r2SCAN+rVV10, against HSE06's band edges run on MgC20N2F28 (No. 2), Li dopant on a Mg site finished: acceptor CTL w.r.t. VBM = 1.67 eV, depth of the deepest CTL from the closest band edge = 1.67 eV, defect luminescence band maximum = 3.04 eV, classical carrier capture barrier ΔEb = 6.57 eV
r2SCAN run on D023 MnPd3 (No. 139), at 300 kelvin finished: median mean free path of heat-carrying phonons = 11 nm, median vg of heat-carrying phonons = 2.3 km/s, τ_median of heat-conducting phonons = 4.5 ps
r2SCAN run on BiIrS (P213) finished: average on-site force constant of Bi = 216 N/m, average on-site force constant of Ir = 236 N/m, average on-site force constant of S = 168 N/m
r2SCAN run on Hf5Ga2C3 (No. 166) finished: ρ = 11.45 g/cm^3, energy above the convex hull of competing phases = 9 meV atom⁻¹, cohesive energy = 6.94 eV per atom, N(EF) = 0.23 per eV per atom
HSE06 run on C12H8MnN10 (P-1) finished: calculated direct gap Eg^dir = 3.14 eV
r2SCAN run on SrMg5Ni2 (No. 71) finished: mean atomic volume = 21.7 Å³/atom
r2SCAN run on FeCuSn4 (No. 140) finished: G-modulus = 28.2 GPa, modulus of elasticity = 74.8 GPa, lateral contraction ratio ν = 0.33, ρ = 8.16 g/cm^3, bulk modulus B = 71.3 GPa, universal anisotropy index (5G_V/GR + KV/KR − 6) = 2.0
PBEsol+DMFT run on ScMnSi (No. 129) finished: maximum PM-phase persistent d-shell moment = 1.870 μ_B, largest instantaneous d-electron local moment = 2.564 μ_B
PBEsol+DMFT at 600 K with a fixed double counting run on Ca3Fe4Sn13 (No. 223), double counting: fixed, bands: pbesol, kelvin: 600 finished: magnetic-ion character at the poorer band edge in DMFT, set to 0 if gapless or if a wide band determines the gap = 0.00 %
r2SCAN+U+rVV10 run on Sr2PbMnBr8 (P2/m) finished: formation energy = -1.73 eV per atom
r2SCAN run on Zr2ZnP (No. 38) finished: electric field gradient Vzz at Zn = 3.85 ×10²¹ V/m², Zn-site field-gradient asymmetry parameter = 0.90, Zn quadrupolar coupling magnitude = 11.4 MHz, maximum zinc nuclear quadrupole resonance (NQR) frequency = 3.05 MHz, electric field gradient Vzz at P = -1.90 ×10²¹ V/m², P-site field-gradient asymmetry parameter = 0.35
PBEsol run on MgPt5P (No. 123) finished: mean atomic volume = 15.0 Å³/atom
r2SCAN+rVV10 and r2SCAN run on K2SiAs2 (Ibam) finished: Fröhlich coupling constant α for electrons = 1.64, stabilisation energy of the electron polaron = 38 meV, electron polaron mass = 1.1 m_0, Frohlich coupling strength for holes = 1.96, binding energy of the hole polaron = 45 meV, hole-polaron mass m_pol = 1.5 m_0
r2SCAN run on α-vanadium(V) oxide (No. 59), (100) biaxial strain, ε = -1.5% finished: mean atomic volume = 12.5 Å³/atom [experimental value: unstrained V2O5 (Pmmn): volume = 12.91 Å³/atom (diffraction)]
r2SCAN run on La2Au3Zn (Fmmm) finished: calculated E_gap = 0.00 eV
the RPA on the bulk modulus (on r2SCAN's orbitals) run on Rb2KZn2F7 (No. 139) finished: B0 (RPA) = 58.9 GPa
r2SCAN+rVV10 run on AlH5 (P2/m) finished: mh* along b = 0.29 m_0, hole effective mass along [100] = 2.8 m_0, mh* (∥ c) = 12 m_0
HSE06 run on (110)-oriented CaAuGa surface (No. 12), 7.8 Å slab (remark: doubtful: it includes the strain energy of another functional's geometry) finished: surface formation energy = 1.18 J/m²
HSE06 run on amorphous HfAl2O5, interstitial H (remark: this method missed its lab check; a learned potential made the glass; only 3 of 12 sites gave a value) finished: σ[ε_vert(0→+1) − E_VBM] over sites = 0.14 eV
PBEsol+DMFT run on B2 CoGa finished: maximum PM-phase persistent d-shell moment = 0.207 μ_B, largest instantaneous d-electron local moment = 1.370 μ_B, effective mass enhancement = 1.482
r2SCAN run on Zn5NiO6 (No. 12) finished: lowest q = 0 optical phonon frequency ν_opt (minus sign if imaginary) = 138.8 cm-1
Boltzmann equation in r2SCAN+U run on Fe8O9 (No. 2) finished: mode-averaged phonon linewidth normalized by frequency at 300 K in r2SCAN with a Hubbard U correction = 3.7 %
r2SCAN run on Hf2Pd3Au4 (No. 12) finished: formation energy = -0.63 eV per atom
HSE06@PBE run on cubic sodium selenoantimonate, at a pressure of 3 GPa finished: calculated Eg (direct) = 1.625 eV
HSE06 with spin-orbit coupling run on SiSe (Pnma) finished: SOC-included electronic gap at the HSE06 level = 0.00 eV, E_inv (HSE06, negative for inverted bands) = -0.89 eV, HSE06 topological band gap = 0.00 eV
r2SCAN run on Cu4In3AlSe8 (P1), at 300 K finished: frequency at 50% cumulative lattice thermal conductivity for 100 nm grains = 36 cm-1, frequency at 90% cumulative lattice thermal conductivity for 100 nm grains = 73 cm-1
PBEsol run on AgLiIn2Se4 (I-4), on the lattice of NaLiIn2Se4 finished: lowest q = 0 optical phonon frequency ν_opt (minus sign if imaginary) = 43.10 cm-1
r2SCAN run on MgCdHgTe3 (Imm2) finished: mean atomic volume = 34.8 Å³/atom
r2SCAN run on ThPtSn (No. 216) finished: highest linear electro-optical (Pockels) coefficient = 1.58 pm/V, largest product of the cubed refractive index and the Pockels coefficient = 162 pm/V, maximum n³r/ε with ε along the applied field = 6.64 pm/V, refractive index = 4.68
r2SCAN with spin–orbit coupling run on CuGa(SO4)2 (No. 12), holes in the valence band (remark: The holes are so heavy that they may hop rather than move in bands, which the calculation assumes) finished: Seebeck coefficient at 300 K and a carrier concentration of 1e+18 cm⁻³ = 805 μV/K, Seebeck coefficient at 300 K and a carrier concentration of 1e+19 cm⁻³ = 607 μV/K, Seebeck coefficient at 300 K and a carrier concentration of 1e+20 cm⁻³ = 408 μV/K, Seebeck coefficient at 300 K and a carrier concentration of 1e+21 cm⁻³ = 207 μV/K
r2SCAN+rVV10 run on SnGe2I6 (No. 12) finished: E_exf = 12.5 meV/Å², exfoliation energy per atom = 67 meV atom⁻¹, exfoliation energy relative to a lower-energy bulk stacking = 13.0 meV/Å²
r2SCAN run on SrAuF6 (P-1) finished: elastic stiffness C44 = 33.3 GPa, elastic stiffness C55 = 26.0 GPa, elastic stiffness C66 = 35.3 GPa, elastic stiffness C14 = 10.7 GPa, elastic stiffness C15 = -2.8 GPa, elastic stiffness C16 = -3.3 GPa